{"formula": "Mn2NbSi", "sg": "Fm-3m, no. 225", "xc": "r2SCAN meta-GGA", "density [g/cm³]": 6.83, "energy above competing phases [meV/atom]": 232, "cohesive energy [eV/atom]": 4.61}
{"formula": "LuHfB4", "sg": "P6/mmm", "case": "(10-13) surface", "xc": "r2SCAN meta-GGA", "work function [eV]": 3.32}
{"formula": "Zr2TiAg3", "sg": "P4/mmm, no. 123", "xc": "DFT (PBEsol)", "density of states within about 0.2 eV of the Fermi level [states/eV per atom]": 0.958, "spin polarisation near the Fermi level [%]": -0.40, "shear modulus (Hill average) [GPa]": 39.61, "Young's modulus (Hill average) [GPa]": 106.7, "elastic constant C11 [GPa]": 147.7, "elastic constant C12 [GPa]": 87.36}
{"formula": "Sr2Pd", "sg": "I4/mcm, no. 140", "xc": "PET-MAD-S 1.6 (machine-learned potential)", "bulk modulus [GPa]": 29}
{"formula": "YNi4Sn6", "sg": "I-42m, no. 121", "xc": "r2SCAN meta-GGA", "formation energy [eV per atom]": -0.24}
{"formula": "Tl2MgCdBr6", "sg": "R-3, no. 148", "xc": "r²SCAN+rVV10", "mean Bader basin volume (Tl) [Å³]": 32.4, "mean Bader basin volume (Mg) [Å³]": 5.9, "mean Bader basin volume (Cd) [Å³]": 16.5, "mean Bader basin volume (Br) [Å³]": 35.1}
{"formula": "Zr3In", "sg": "Pm-3n, no. 223", "observed": "Zr3In (Pm-3m): volume 22.18 Å³/atom (diffraction)", "xc": "DFT (PBEsol)", "volume [Å³ per atom]": 21.6}
{"formula": "wurtz-stannite Cu2ZnSiS4", "case": "Tm on Cu's site", "xc": "r²SCAN with HSE06 band edges", "emission width at 300 K (hole capture at charge 0) [eV]": 0.47}
{"formula": "Zn2SiO5", "sg": "Imm2, no. 44", "case": "O 1s XPS peak, reference: IrO2, in space group 136", "xc": "r2SCAN meta-GGA", "binding energy from the valence band top [eV]": 530.72, "binding energy shift [eV]": 0.72, "initial state part of the shift [eV]": -1.77, "screening part of the shift [eV]": 2.49}
{"formula": "Sr2BiIrO6", "sg": "P2_1/c, no. 14", "case": "193Ir Mössbauer spectrum", "xc": "r2SCAN meta-GGA", "isomer shift against Ir metal (Ir) [mm/s]": -0.30}
{"formula": "Ca2BN2H", "sg": "Pnma", "case": "at 600 K", "xc": "r2SCAN meta-GGA", "median free path (heat carriers) [nm]": 5.6, "median speed (heat carriers) [km/s]": 3.0, "median lifetime (heat carriers) [ps]": 1.6}
{"formula": "RuW3O8", "sg": "Immm, no. 71", "xc": "r2SCAN meta-GGA", "theoretical band gap [eV]": 0.00}